Calculated properties

| Compound | Space group | System | experimental value | Method | Remark | Result |
|---|---|---|---|---|---|---|
| tetragonal sodium carbide | I4_1/acd, tetragonal | - | - | DFT (r2SCAN) | - | bulk modulus B0 32 GPa |
| orthorhombic Ba3Nb16O23 | Cmmm, orthorhombic | - | - | DFT (r2SCAN) | - | fraction of the positive contribution to thermal expansion canceled by modes with negative Grüneisen parameters at 300 K (r2SCAN) 0.00 %; r2SCAN full-QHA average linear CTE at 300 K 7.0 10⁻⁶/K; average αK_T from 300 to 1000 K calculated with r²SCAN 4.39 MPa/K |
| tetragonal Ti3NbN4 | I4/mmm, tetragonal | - | - | PET-OMAD-S (machine-learned potential) | - | bulk modulus B0 273 GPa |
| triclinic Zn2Te2O7 | P1, triclinic | - | - | DFT (r2SCAN) | - | number of electrons in occupied 3d states per Zn atom 9.9; centroid of the occupied Zn 3d PDOS (E_VBM = 0) -4.32 eV; number of electrons in occupied 5s states per Te atom 1.1; centroid of the occupied Te 5s PDOS (E_VBM = 0) -8.84 eV; number of electrons in occupied 5p states per Te atom 1.6; centroid of the occupied Te 5p PDOS (E_VBM = 0) -4.88 eV |
| tetragonal Mg6LaZr | P4/mmm, tetragonal | - | - | PET-OMat-S (machine-learned potential) | - | Hill shear modulus 25.87 GPa; VRH Young's modulus 64.24 GPa; C11 89.09 GPa; C12 6.00 GPa; C13 30.81 GPa; C33 59.69 GPa |
| cubic TiCo4Ga | F-43m, cubic | - | - | DFT (r2SCAN) | - | reflectance trough wavelength 500 nm; reflectance at the dip 55 % |
| LaMgSi2 | I41/amd | - | - | DFT (r2SCAN) | - | Drude plasma frequency 3.09 eV; RMS Fermi velocity 6.19 ×10⁵ m/s; ρλ 33.8 ×10⁻¹⁶ Ω m²; smallest principal plasma frequency 2.10 eV; max. plasma freq. 3.48 eV; ρλ product along the best axis 28.0 ×10⁻¹⁶ Ω m² |
| orthorhombic Ca2Ni3Si5 | Ibam, orthorhombic | - | - | DFT (r2SCAN) | - | bulk resistivity at room temperature 31.9 micro-ohm cm |
| orthorhombic VNiSi | Pnma, orthorhombic | - | - | DFT (r2SCAN) | - | V 3d partial density of states at the Fermi level per eV per V atom 0.44; Ni 3d partial density of states at the Fermi level per eV per Ni atom 0.19; Si 3p partial density of states at the Fermi level per eV per Si atom 0.061 |
| trigonal Au10Zn6Ga | P-31m, trigonal | - | - | DFT (r2SCAN) | - | number of electrons in occupied 4p states per Ga atom 2.9; band center ε_4p − EF of occupied Ga states -3.68 eV |
| rhombohedral Zr3TiSb4 | R3, rhombohedral | - | - | DFT (r2SCAN) | - | calculated electronic band gap Eg with SOC included 0.00 eV |
| rhombohedral CdSn2As2 | R-3m, rhombohedral | - | - | r2SCANh | - | magnetic moment per atom 0.00 μ_B/atom |
| monoclinic Na2Li2NpO4 | C2/m, monoclinic | - | - | r2SCAN+U | - | E_above_hull 35 meV/atom; theoretical density 4.99 g/cm3 |
| C12H12N4 | P21/c | - | - | r2SCAN+rVV10 | - | heat of formation 0.02 eV atom⁻¹ |
| hexagonal K2OsO3 | P6_3/m, hexagonal | - | - | DFT (r2SCAN) | - | E_above_hull 43 meV/atom; cohesion energy 4.50 eV atom⁻¹; theoretical density 4.10 g/cm3; formation enthalpy with spin-orbit coupling -1.432 eV atom⁻¹ |
| WS2 | P-6m2 | (0001) surface, ending in S over W, S, S, W, S and S, from the bulk band edges | WS2 (R3m): surface ionisation energy = 5.74 eV (film, 1 layer) | r2SCAN+rVV10 | - | surface IP 5.34 eV |
| rhombohedral Ti2Ge5C7 | R3m, rhombohedral | biaxial ε∥ = +1.2%, (0001) plane | - | DFT (PBEsol) | - | wavenumber of the lowest-lying optical phonon at the Brillouin zone centre (negative if imaginary) 55.10 1/cm; mean electronic dielectric constant ε∞ 11.12; n∞ (orientational average) 3.335 |
| orthorhombic ErPt | Pnma, orthorhombic | - | - | DFT (r2SCAN) | - | bare Drude plasma energy 4.13 eV; lowest unscreened intraband plasma energy over electric-field directions 3.37 eV; lowest plasmon frequency 13.61 eV; solar energy absorption of an opaque layer 44 %; VLT (10 nm film) 33 %; width of the energy range where the principal components of Re ε differ in sign 0.00 eV |
| monoclinic pentavanadium octasulfide | C2/m, monoclinic | P dopant on a vanadium site (site 1 of 3), 20% P-doped | - | DFT (PBEsol) | - | DOS near EF (about ±0.4 eV) 0.557 states/eV per atom; DOS spin polarization near EF 0.51 %; net spin magnetization integrated over the cell 0.159 Bohr magnetons; highest spin moment of any atom 0.039 Bohr magnetons |
| orthorhombic ScNiRhCu | Pmmm, orthorhombic | - | - | DFT (r2SCAN) | - | mean atomic volume 13.6 A^3/atom |
| hexagonal GdHS | P-6m2, hexagonal | - | - | DFT (r2SCAN) | - | E_above_hull 0.0 meV/atom; cohesion energy 4.84 eV atom⁻¹; theoretical density 6.71 g/cm3 |
| monoclinic sodium monouranate | P2/m, monoclinic | - | Na2UO4 (α, Pbam): formation enthalpy = -1892.4 kJ/mol (298.15 K, solution calorimetry) | r2SCAN+rVV10 | - | heat of formation -2.80 eV atom⁻¹ |
| Sr2AuIn6 | P-3m1 | - | - | DFT (r2SCAN) | - | dNN(Au–In) 2.87 angstrom; dNN(Sr–In) 3.49 angstrom |
| LaFe6Al6 | Immm | - | - | DFT (r2SCAN) | - | number of electrons in occupied 3p states per Al atom 2.3; band center ε_3p − EF of occupied Al states -3.41 eV |
| tetragonal Nb5Ir4Pt | P4/mmm, tetragonal | - | - | DFT (r2SCAN) | - | ρλ figure of merit along the worst transport axis 10.8 ×10⁻¹⁶ Ω m² |
| cubic BaSrCrSnO6 | F-43m, cubic | - | - | r2SCAN+U | - | me* 2.80 m_e |
| trigonal Sc2Ir3Ga | P-3m1, trigonal | Zn dopant on a Ga site, site fraction 1/6 | - | DFT (r2SCAN) | - | lattice parameter along the a axis 4.446 angstrom; lattice constant c 10.88 angstrom; average nearest-neighbor distance at the 8-coordinate dopant site 2.731 angstrom; relative change in mean atomic volume 0.055 % |
| monoclinic Ni2Zn | C2/m, monoclinic | - | - | DFT (r2SCAN) | - | D(EF) 0.59 per eV per atom |
| non-crystalline 63.6Al2O3–23.4Y2O3–13.1SiO2 (mol%) | - | - | - | r2SCAN with HSE06's shift | a learned potential made the glass | calculated Tauc bandgap Eg 6.082 eV; refractive index (633 nm) 1.743 |
| monoclinic MnPt2 | C2/m, monoclinic | - | - | DFT (r2SCAN) | - | mean distance between the platinum site and the 12 closest atoms 2.768 angstrom |
| tetragonal BaPd4Zn8 | I4/mmm, tetragonal | - | - | DFT (r2SCAN) | - | unsigned quadrupole coupling constant (QCC) of Pd 139 MHz; position of the highest-frequency peak in the palladium NQR spectrum 38.7 MHz |
| monoclinic Ca2SiTe4 | P2_1/m, monoclinic | - | - | MACE-MPA-0+D3(BJ) (machine-learned potential) | - | mean atomic volume 30.5 A^3/atom |